Computed values

gallium selenite (P6_3/m) by DFT-r2SCAN => volume 18 Å³/atom
MgTiO(BO3) (P21/c) by r²SCAN+U => volume 10 Å³/atom
In5P2Sb3 (R3m) by GAM => volume 33 Å³/atom
fluorite calcium fluoride by PBE0 => volume 14 Å³/atom; vs experimental value: volume 13.59 Å³/atom (diffraction)
Cr(SO4)2 (C2/m) by r²SCAN+U+rVV10 => volume 12 Å³/atom
HfZrMoRh (P4mm), at 3 GPa by DFT-PBEsol => volume 17 Å³/atom
Ti2Ag (I4/mmm), uniaxial strain ∥ [100]: -0.75% by SevenNet-l3i5 (machine-learned potential) => volume 17 Å³/atom
InSbO4 (P21/c) by DFT-r2SCAN => volume 12 Å³/atom
Ti3Se3S (P6_3/m) by DFT-r2SCAN => volume 21 Å³/atom
Mg2TeSe (Pna2_1) by DFT-HSE06 => volume 30 Å³/atom
BiRh3Te2 (Cmcm) by r²SCAN+rVV10 => volume 20 Å³/atom
AgHgSiF7 (I212121) by DFT-r2SCAN => volume 13 Å³/atom
TlCuTiTe3 (P21/m) by DFT-r2SCAN => volume 28 Å³/atom
Nb2Co5Rh (I4/mmm) by DFT-HSE06 => volume 12 Å³/atom
Zr2Ru3Si (R-3m) by DFT-r2SCAN => volume 16 Å³/atom
Pb6S2TeSe3 (Cm) by HISS => volume 29 Å³/atom
Ti2Ta3WC3 (P3m1) by DFT-HSE06 => volume 13 Å³/atom
NbNiPt (C2/c), under biaxial strain of +1.5% in the (001) plane by DFT-r2SCAN => volume 15 Å³/atom
C6H10N18O2 (P-1) by r²SCAN+rVV10 => volume 10 Å³/atom; vs experimental value: volume 10.02 Å³/atom (173 K, diffraction)
CdCuOS (P4/nmm) by HSE03 (remark: doubtful: it relaxed to a cell whose proportions differ from the given one's by over 8%) => volume 18 Å³/atom
YPd2Al (P63/mmc) by DFT-r2SCAN => volume 19 Å³/atom
KBa6SrBi3Te3 (R3) by r²SCAN+rVV10 => volume 41 Å³/atom
almandine garnet Fe3Al2Si3O12 by r²SCAN+U, at 300 K with vibrations => volume 10 Å³/atom; vs experimental value: volume 9.54 Å³/atom (100 K, diffraction)
Hf3CuSi3 (C2/m) by DFT-r2SCAN => volume 16 Å³/atom
Pb16Ti15GeO48 (I4/mmm) by r²SCANh => volume 12 Å³/atom
SrCaNi2Sn2Ge4 (Aem2), periodic 2/2 multilayer by DFT-r2SCAN => volume 20 Å³/atom
Cd4HgO5 (C2/m) by SevenNet-0 (machine-learned potential) => volume 14 Å³/atom
Li2HgBr4 (I-42m) by DFT-PBEsol => volume 28 Å³/atom
NaCaSnCl5 (Cm) by r²SCAN+rVV10 => volume 28 Å³/atom
Ag15P4S16Cl3 (I-43d) by DFT-r2SCAN => volume 22 Å³/atom; vs experimental value: volume 21.49 Å³/atom (diffraction)
OsTe2Cl12 (P-1) by r²SCAN+rVV10 => volume 27 Å³/atom
BaIn2S2Se2 (Cccm) by DFT-PBEsol => volume 29 Å³/atom